r2SCAN predicts that Ca2MoO4 (Cmce) (P = 8 GPa) has a lattice parameter a of 12.53 angstrom, a b lattice parameter of 5.224 angstrom, a unit cell dimension c of 5.228 angstrom, a mass density of 4.658 g/cc, a mean nearest-neighbour (NN) spacing of 2.051 angstrom and an average of the 6 shortest interatomic distances from the Mo site of 1.972 angstrom.

HSE06 gives CdEuGeS4 (Ama2) a lattice parameter a of 10.396 angstrom, a b lattice parameter of 10.285 angstrom and a unit cell dimension c of 6.464 angstrom.

r2SCAN gives Y on the La site (Y(La)) (site 2 of 2) in La6P5S (C2/m) (1 in every 18 substituted) a lattice parameter a of 7.374 angstrom, a b lattice parameter of 12.77 angstrom, a unit cell dimension c of 7.374 angstrom, an average nearest-neighbor distance at the 6-coordinate dopant site of 2.937 angstrom and a volume change per atom of -0.983 %.

AM05 gives orthorhombic LaO3Rh a lattice parameter a of 5.771 angstrom, a b lattice parameter of 7.829 angstrom and a unit cell dimension c of 5.429 angstrom. Experiment gives LaO3Rh (Pnma) a = 5.7, b = 7.897, c = 5.524 Å (294 K, diffraction, on the paper's own axes).

r2SCAN predicts that Nb3B2 (P4/mbm) (+3% uniaxial strain along [110]) has a lattice parameter a of 6.276 angstrom, a unit cell dimension c of 3.273 angstrom, a mass density of 7.744 g/cc, a mean nearest-neighbour (NN) spacing of 2.240 angstrom, a shortest bond length from Nb to its first coordination sphere of 2.447 angstrom and a longest Nb–X distance (X = first-shell neighbor) of 2.859 angstrom. In experiments on unstrained Nb3B2 (D5a, tetragonal, P4/mbm), the density is 7.99 g/cm³ (calculated from lattice constants, X-ray). In experiments on unstrained Nb3B2 (U3Si2 type, P4/mbm), a = 6.185, c = 3.281 Å.

r2SCAN predicts that CuO (P42/mmc) has a lattice parameter a of 2.899 angstrom, a unit cell dimension c of 5.135 angstrom, a mass density of 6.120 g/cc, a mean nearest-neighbour (NN) spacing of 1.936 angstrom, a shortest bond length from O to its first coordination sphere of 1.936 angstrom and a longest O–X distance (X = first-shell neighbor) of 1.936 angstrom. In the lab, CuO (tenorite, C2/c) shows a density of 6.509 g/cm³ (299 K, X-ray density).

vdW-DF3-opt2 predicts that Aurivillius-phase Bi2Nb2O9Sr (Cmc21) has a lattice parameter a of 24.884 angstrom, a b lattice parameter of 5.562 angstrom and a unit cell dimension c of 5.565 angstrom. In experiments on it, a = 25, b = 5.506, c = 5.506 Å (diffraction, on the paper's own axes).

revPBE+D3 predicts that CrB-type ScSi (Cmcm) has a lattice parameter a of 3.910 angstrom, a b lattice parameter of 9.733 angstrom and a unit cell dimension c of 3.604 angstrom. Experimentally, it has a = 3.988, b = 9.882, c = 3.659 Å (powder, experimental cell quoted from ICSD 42946, on the paper's own axes).

HSE06+D3 predicts that ClGeH3 (Cmc21) (P = 2 GPa) has a lattice parameter a of 6.717 angstrom, a b lattice parameter of 5.273 angstrom, a unit cell dimension c of 7.970 angstrom, a mass density of 2.614 g/cc, a mean nearest-neighbour (NN) spacing of 1.648 angstrom and a shortest bond length from Ge to its first coordination sphere of 1.509 angstrom.

PBEsol gives Co2CuAl2 (Cm) a lattice parameter a of 4.582 angstrom, a b lattice parameter of 2.644 angstrom, a unit cell dimension c of 9.975 angstrom, a mass density of 6.548 g/cc, a mean nearest-neighbour (NN) spacing of 2.462 angstrom and an average distance from Cu to its 12 nearest neighbors of 2.598 angstrom.

r2SCAN predicts that B4Co2Fe (Immm) has a lattice parameter a of 2.929 angstrom, a b lattice parameter of 2.950 angstrom, a unit cell dimension c of 12.30 angstrom, a mass density of 6.779 g/cc, a mean nearest-neighbour (NN) spacing of 1.901 angstrom and an average distance from Fe to its 12 nearest neighbors of 2.285 angstrom.

revPBE gives MnPSe3 (R-3) (remark: it relaxed far from the starting structure) a lattice parameter a of 6.463 angstrom and a unit cell dimension c of 28.602 angstrom. As measured, MnPSe3 (R-3) has a = 6.387, c = 19.996 Å (rhombohedral layered van der Waals, hexagonal setting, diffraction).